Simulation summary

| Formula | Space group | Case | lab value | Method | Electronic heat capacity coefficient γ [mJ/(mol K²)] |
|---|---|---|---|---|---|
| cubic perovskite SrNbO3 | Pm-3m | - | - | PBEsol+DMFT | 4.185 |
| RuOCl2 | Immm | - | - | PBEsol+DMFT | 2.916 |
| TiPt<sub>3</sub>Zn<sub>2</sub> | No. 123 | - | - | PBEsol+DMFT | 9.804 |
| PdNi3 | I4/mmm | - | - | PBEsol+DMFT | 99.92 |
| Ir<sub>2</sub>Co<sub>2</sub>NiAl<sub>5</sub>(110) slab | No. 10 | d<sub>slab</sub> = 7.9 Å | - | PBEsol+DMFT | 20.69 |
| palladium (Pd) | - | -0.75% (111) biaxial strain | unstrained Pd (Fm-3m): Sommerfeld coefficient 9.45 mJ/(mol K²) | PBEsol+DMFT | 6.566 |
| NbMoSe<sub>3</sub>Te | No. 156 | - | - | PBEsol+DMFT | 13.374 |
| Er4Co4B3C | Fmmm | - | - | PBEsol+DMFT | 106.62 |
| CoIn<sub>2</sub> | - | thin film exposing the (101) face, about 8 Å thick, with nickel in place of the outermost cobalt | - | PBEsol+DMFT | 4.761 |
| nickel selenide (NiSe) | No. 166 | - | - | PBEsol+DMFT | 4.650 |
| perovskite lutetium nickelate (LuNiO3) | No. 62 | - | - | PBEsol+DMFT | 13.555 |
| ScWFe | No. 74 | - | - | PBEsol+DMFT | 10.746 |
| NbS2 | R-3m | - | NbS2 (2H, P63/mmc): Sommerfeld coefficient 18 mJ/(mol K²) (approximate value) | PBEsol+DMFT | 5.109 |
| La<sub>3</sub>RhAl<sub>3</sub>Sn<sub>2</sub> | No. 189 | - | - | PBEsol+DMFT | 5.967 |
| Pd<sub>2</sub>Te | No. 194 | - | - | PBEsol+DMFT | 4.254 |
| ZrTi<sub>4</sub>Ir | No. 12 | +0.75% (001) biaxial strain | - | PBEsol+DMFT | 20.598 |
| Ti<sub>2</sub>CoZn(110) slab | No. 123 | d<sub>slab</sub> = 10.6 Å | - | PBEsol+DMFT | 18.980 |
| niobium monoxide (NbO) | No. 187 | - | NbO (ordered defect NaCl, Pm-3m): Sommerfeld coefficient 2.48 mJ/(mol K²) | PBEsol+DMFT | 2.612 |
| Ni<sub>2</sub>Se | No. 63 | +2% [001] uniaxial strain | - | PBEsol+DMFT | 13.128 |
| Cr2CoGe | P4/mmm | - | - | PBEsol+DMFT | 12.784 |
| Ru<sub>5</sub>Ni<sub>2</sub>Si<sub>4</sub> | No. 156 | at the lattice parameters of Ru<sub>5</sub>Ni<sub>2</sub>Ge<sub>4</sub> | - | PBEsol+DMFT | 35.22 |
| IrCo | No. 164 | - | - | PBEsol+DMFT | 23.58 |
| CaNi<sub>2</sub>P<sub>2</sub> | No. 139 | - | - | PBEsol+DMFT | 5.625 |
| CsNiH | No. 63 | - | - | PBEsol+DMFT | 2.772 |
| HfTiAl2 | Cmmm | - | - | PBEsol+DMFT | 9.092 |
| RhPt | No. 123 | - | - | PBEsol+DMFT | 9.724 |
| PdSn<sub>4</sub> | No. 68 | +1% [100] uniaxial strain | PdSn4 (Aea2): Sommerfeld coefficient 4 mJ/(mol K²) (from the low-temperature heat capacity, on a single crystal) | PBEsol+DMFT | 3.305 |
| MoNiAg<sub>2</sub>Al<sub>6</sub> | No. 38 | -2% [100] uniaxial strain | - | PBEsol+DMFT | 7.34 |
| Y<sub>2</sub>NiIn | No. 123 | - | - | PBEsol+DMFT | 5.924 |
| Ti2AlC MAX phase | P63/mmc | - | Sommerfeld coefficient 4.6 mJ/(mol K²) (MAX phase, low-temperature heat capacity) | PBEsol+DMFT | 3.304 |
| IrCoSi | No. 129 | - | - | PBEsol+DMFT | 10.815 |
| BaCrNiAs<sub>2</sub> | No. 119 | under an applied pressure of 16 GPa | - | PBEsol+DMFT | 21.665 |